Calculated properties

Formula & Symmetry & Case & Theory & Remark & Result & observed \\
\hline
intermetallic Ta6FeAlGa & P-6 & - & DFT (r2SCAN) & - & atomic volume 16.6 Å^3/atom & - \\
1T-PtS2 & - & shear strain of +6.75% between the [11-20] and [0001] directions & HSE06+D3 & - & mean NN distance 2.364 Å; shortest S–neighbor distance in the first coordination shell 2.364 Å; longest S–X distance (X = first-shell neighbor) 2.374 Å & - \\
intermetallic Ni12Ga3Sn & P4/mmm & - & DFT (r2SCAN) & - & nearest-neighbour bond length d(Ni–Ga) 2.49 Å; nearest-neighbour spacing d(Ni–Ni) 2.49 Å; nearest-neighbour bond length d(Ni–Sn) 2.54 Å & - \\
CaCu5-type Fe5Y & - & - & DFT (r2SCAN) & - & color coordinate L* 78; redness (a*) 1; CIELAB b* 2; C*_ab 2 & - \\
gallium vanadium sulfide GaV4S8 & F-43m & - & SCAN & - & ΔH_f -1.12 eV/atom & - \\
C4H14F4N2O2V & P-1 & - & r2SCAN+rVV10 & - & K/G 2.05; longitudinal sound velocity 5.10 km/s; transverse acoustic velocity 2.77 km/s; average sound speed v_avg 3.09 km/s; Debye temperature θ_D 470 K; minimum lattice thermal conductivity 1.5 W/(m·K) & - \\
intermetallic VPtGa & F-43m & - & DFT (PBEsol) & - & polycrystalline Poisson's ratio ν (Hill average) 0.348; longitudinal wave velocity of the polycrystalline aggregate 4.887 km/s; aggregate shear-wave velocity V_S 2.357 km/s; Debye characteristic temperature from elastic data 310.2 K & - \\
cesium niobium bismuth oxide Cs3Nb2BiO9 & P-3m1 & - & DFT (PBEsol) & - & ΔH_f -1.94 eV/atom & - \\
Sr2TlSbO6 & P2_1/c & 121Sb nuclear gamma resonance (NGR) spectrum & DFT (r2SCAN) & - & antimony isomer shift referenced to InSb 7.80 mm/s; e²qQ for Sb -0.44 mm/s; V_zz(Sb) 1.00 ×10²¹ V/m²; Sb-site field-gradient asymmetry parameter 0.40 & - \\
LaLuO3 & R-3 & - & r2SCAN shifted to the HSE06 gap & - & direct absorption onset at α = 1 μm⁻¹ 5.82 eV; computed optical absorption onset relative to E_g 0.45 eV; direct absorption onset at α = 10 μm⁻¹ 6.11 eV; absorption coefficient at 589 nm from direct transitions 0.00 per μm; ideal PCE at 0.5 μm absorber thickness (direct transitions only) 0.0 % & - \\
AlIn3N3Sb & P3m1 & - & HISS & - & lowest q = 0 optical phonon frequency ν_opt (minus sign if imaginary) 47.00 cm⁻¹ & - \\
CaIrSn2 & Cmcm & - & PBEsol with spin–orbit coupling & - & electron-phonon coupling strength 0.32; relative contribution of the three lowest phonon branches to λ 24 %; T_c 0.00 K; anisotropic superconducting transition temperature 0.00 K; electronic heat capacity coefficient renormalised by electron-phonon coupling 5.0 mJ/(K² mol of formula units); spin-summed density of states at the Fermi energy 0.40 per eV per atom & - \\
In4BSb5 & Imm2 & (001) in-plane biaxial strain of -0.5% & rMS-RPBEl & - & DOS near E_F (about ±0.2 eV) 0.046 states/eV per atom & - \\
intermetallic HfAuZn & P-62m & - & DFT (r2SCAN) & - & bare conduction-electron plasma energy E_p 2.93 eV; minimum unscreened plasma energy over polarizations 0.56 eV; lowest-energy plasmon 13.17 eV; solar absorptivity of the opaque material 45 %; daylight transmission at 10 nm thickness 18 %; hyperbolic bandwidth 0.28 eV & - \\
scandium indium zirconium selenide Sc3In3ZrSe8 & R-3m & substitutional Nb on the Zr site & r2SCAN+rVV10 with HSE06 band edges & further charges may be stable & (-/2-) level relative to the valence band maximum 0.20 eV; (-/2-) level's depth below the conduction band minimum 0.10 eV & - \\
lead titanium sulfide PbTiS2 & R-3m & - & DFT (r2SCAN) & the magnetic order is undecided & magnetic moment 0.12 μ_B/atom & - \\
FeAsO4 & C2 & - & LC-ωPBE & - & largest on-site spin moment 4.186 μB & FeAsO4 (P21/c): ordered moment = 4.01 μB (for Fe, 4.2 K, time-of-flight neutron powder diffraction) \\
intermetallic La2Cu2Ga3 & Cmcm & - & DFT (r2SCAN) & - & Bader partial charge averaged over La sites 1.41 e; Bader partial charge averaged over Cu sites -0.42 e; Bader partial charge averaged over Ga sites -0.66 e & - \\
tin zirconium oxide SnZrO3 & P4mm & uniaxial strain ε = +0.5% along [110] & rSCAN & - & CBM effective mass 0.34 m₀ & - \\
B2 RbBr & - & - & r2SCAN+rVV10 and r2SCAN & - & Fröhlich polaron constant α of conduction electrons 3.29; electron polaron binding energy 55 meV; m*_pol (electron) 0.65 m₀; Frohlich coupling strength for holes 7.24; average LO phonon energy 16 meV & - \\
ordered Hf0.5Zr0.5O2 & Pc & substitutional W on the Hf site, ordered mixed crystal & hybrid DFT (HSE06) & some electrons of W_Hf(-4) may be the host's own; some electrons of W_Hf(-6) may be the host's own; W_Hf(-6) may not be converged; the host may rearrange around W_Hf(-6) & (4-/6-) level relative to the valence band maximum 5.54 eV; (4-/6-) level's depth below the conduction band minimum 0.04 eV & - \\
LuY15O24 & C2 & at 300 K & DFT (r2SCAN) & - & median free path ℓ of the phonons that carry heat 140 nm; median group speed of heat-conducting phonon modes 3.3 km/s; median relaxation time of heat-carrying phonons 30 ps & - \\
scandium tantalum tungsten carbide Sc2TaWC4 & P2/m & - & DFT (r2SCAN) & - & mean Sc Bader volume 8.8 Å³; mean Ta Bader volume 10.7 Å³; mean W Bader volume 11.5 Å³; mean C Bader volume 12.8 Å³ & - \\
potassium cerium silver selenide K2CeAg2Se4 & C2/m & - & r2SCAN+rVV10 & - & K_0 36 GPa & - \\
titanium molybdenum nitride Ti2Mo2N3 & I4/mmm & - & PET-OMat-S (machine-learned potential) & - & lowest q = 0 optical phonon frequency ν_opt (minus sign if imaginary) 96.08 cm⁻¹ & - \\
VP4O12 & C2/c & - & r2SCAN+U & - & energy above the hull (EAH) 19 meV/atom; ρ 2.91 g/cm3 & - \\
InGaTeS5 & P1 & - & PET-OMAD-S (machine-learned potential) & - & Debye characteristic temperature from elastic data 140.4 K & - \\
intermetallic LaCuZn & Pnma & - & DFT (r2SCAN) & - & color coordinate L* 83; redness (a*) -3; CIELAB b* 6; C*_ab 7 & - \\
rubidium lanthanum zinc selenide RbLaZnSe3 & Cmcm & - & r2SCAN+rVV10 & - & E(VB) − E(VB−1) 0.00 eV & - \\
barium copper osmium oxide Ba2CuOsO6 & I4/mmm & - & r2SCAN+U & - & imaginary part of the interband dielectric function at 0.5 eV 1.7; imaginary part of the interband dielectric function at 0.75 eV 0.09; imaginary part of the interband dielectric function at 1 eV 0.01; imaginary part of the interband dielectric function at 1.25 eV 0.01; imaginary part of the interband dielectric function at 1.5 eV 0.08; imaginary part of the interband dielectric function at 2 eV 1.2 & - \\
intermetallic La3PtAg2 & Cmmm & - & DFT (r2SCAN) & - & orbital-resolved DOS at E_F for La 5d (eV⁻¹ per La atom) 1.06; orbital-resolved DOS at E_F for La 4f (eV⁻¹ per La atom) 0.13; orbital-resolved DOS at E_F for Pt 5d (eV⁻¹ per Pt atom) 0.19; orbital-resolved DOS at E_F for Ag 4d (eV⁻¹ per Ag atom) 0.074 & - \\
In2BiSe4I & Pnma & evaluated at temperature T = 300 K & r2SCAN+rVV10 & - & lattice thermal conductivity κ_l in the b direction 1.3 W/(m·K) & - \\